First-principles data

Task: estimate the r2SCAN+rVV10 result for C12H12CaN2O8 (P21/c).
Answer: formation energy per atom -0.60 eV atom⁻¹

Task: estimate the r²SCAN result for Sc₃Ni₂Si₃ (Cmcm).
Answer: net spin moment 0.00 μ_B/atom

Task: estimate the PBEsol result for indium tantalate (Cmmm).
Answer: bulk elastic modulus 190 GPa
Experiment gives InTaO4 (P2/c) a bulk modulus of 179 GPa (powder, X-ray diffraction under pressure).

Task: estimate the r2SCAN+U+rVV10 result for NH₄VO(PO₄)·H₂O (P2₁).
Answer: energy above hull (E_hull) 19 meV per atom and mass per unit volume 2.43 g/cm³

Task: estimate the PBEsol+DMFT result for the NbZnGa (100) surface (P4/nmm) (3.7 Å thin film).
Answer: maximum long-time d-shell magnetic moment in the paramagnetic phase 0.205 μ_B, largest instantaneous d-shell magnetic moment 1.782 μ_B and quasiparticle mass enhancement 1/Z 1.110

Q: What does r²SCAN give for Lu2Si2O7 (C2/m) (at 300 K)?
A: The frequency at 50% cumulative lattice thermal conductivity is 59 cm^-1 and the frequency at 90% cumulative lattice thermal conductivity is 167 cm^-1.

Task: estimate the r2SCAN with HSE06 band edges result for Ru_Al in alpha-aluminum oxide (remark: further charges may be stable).
Answer: ε(-1/-3) − E_v 8.07 eV and E_c − ε(-1/-3) 0.02 eV

Task: estimate the r²SCAN result for Ti8MoGa2 (Immm).
Answer: net spin moment 0.00 μ_B/atom

Task: estimate the r²SCAN result for Sc3NiPd2Al3 (P-62m).
Answer: average net Bader charge per Sc atom 1.58 e, average net Bader charge per Ni atom -3.04 e, average net Bader charge per Pd atom -2.27 e and average net Bader charge per Al atom 0.95 e

Q: What does r²SCAN give for La₃AuGa₂ (P4/mmm)?
A: The density of states at the Fermi energy including spin-orbit interaction is 0.95 per eV per atom.

Task: estimate the r²SCAN result for Sr₄Ca₃Rh₂ (C2/m).
Answer: ⟨V_Bader⟩(Sr) 34.0 Å³, ⟨V_Bader⟩(Ca) 28.7 Å³ and ⟨V_Bader⟩(Rh) 53.3 Å³

Q: What does r²SCAN give for CdSiGeO5 (C2/c)?
A: The unit cell dimension a is 6.428 angstrom, the length of lattice vector b is 8.526 angstrom, the cell parameter along the c axis is 6.730 angstrom, the mass per unit volume is 5.762 g/cm³, the average nearest-neighbor distance is 1.811 angstrom and the lattice angle β of the conventional cell is 113.6 °.

Q: What does r²SCAN give for NaEuCu₂F₈ (I422)?
A: The J_s is 0.62 T.

Q: What does MACE-MPA-0 (machine-learned potential) give for La₂Sc₄Sb₂S (Cm)?
A: The bulk elastic modulus is 48 GPa.

Task: estimate the r2SCAN+U shifted to the HSE06 gap result for Li₂Fe₃(P₂O₇)₂ (P2₁/c).
Answer: lowest photon energy with direct absorption coefficient α_dir ≥ 1 μm⁻¹ 4.66 eV, theoretical onset–gap separation (E_onset − E_gap) 0.66 eV, lowest photon energy with direct absorption coefficient α_dir ≥ 10 μm⁻¹ 6.60 eV, direct optical absorption coefficient α at λ = 589 nm 0.00 per μm and maximum theoretical PV efficiency for a 0.5-micrometer-thick absorber (direct absorption only) 0.0 %

Task: estimate the PBEsol result for Cs₂SnCl₄I₂ (I4/mmm).
Answer: formation energy per atom -1.42 eV atom⁻¹

Task: estimate the r2SCAN+rVV10 result for La₆SnSe₃S₂ (C2/m).
Answer: worst-axis ρ_0λ 30.7 ×10⁻¹⁶ Ω m²

Q: What does r²SCAN give for Rb2ZnGe2O6 (C2221)?
A: The c-axis hole effective mass is 3.0 m₀, the hole effective mass along the a axis is 7.6 m₀ and the effective mass of holes in the b direction is 20 m₀.

Task: estimate the r2SCAN+U result for MnGe₂O₆ (P4₂/mnm).
Answer: Curie–Weiss temperature 15 K

Q: What does r²SCAN give for neutral v_Zr in Zr₂Au₃Al₄ (Cmce) (Zr-rich regime)?
A: The formation energy is 3.11 eV.

Q: What does r²SCAN give for K₂GaB₅O₁₀·4H₂O (C222₁)?
A: The c-axis hole effective mass is 3.6 m₀, the effective mass of holes in the b direction is 21 m₀ and the hole effective mass along the a axis is 31 m₀.

Task: estimate the r²SCAN result for BaMgZn₂Ga (Imm2).
Answer: plasma energy ħω_p 4.43 eV, square root of the mean-square Fermi velocity 5.72 ×10⁵ m/s, interconnect figure of merit ρλ 16.1 ×10⁻¹⁶ Ω m², minimum plasma frequency 4.05 eV, plasma frequency along the direction where it is highest 4.96 eV and product of bulk resistivity and mean free path (ρ_0λ) along the optimal axis 15.6 ×10⁻¹⁶ Ω m²

Task: estimate the r2SCAN+rVV10 result for a-Si₀.₇₈Al₀.₂₂O₀.₃₂₉N₁.₀₄₁ (remark: a learned potential made the glass).
Answer: mean Born effective charge of aluminum 2.79 e, mean Born effective charge of nitrogen -2.38 e, mean Born effective charge of oxygen -2.04 e and mean Born effective charge of silicon 3.25 e

Q: What does r2SCAN+rVV10 give for Ba₂MgAsP (Cmc2₁) (at T = 300 K)?
A: The lattice thermal conductivity is 2.5 W/(m K), the isotopically pure κ_ph is 2.5 W/(m K), the lattice thermal conductivity κ_L for 100 nm grains is 1.6 W/(m K), the phonon thermal diffusivity is 1.9 mm²/s, the volumetric specific heat at constant volume is 1.26 MJ/(m³ K) and the C_v-weighted anharmonic phonon linewidth as % of frequency is 1.8.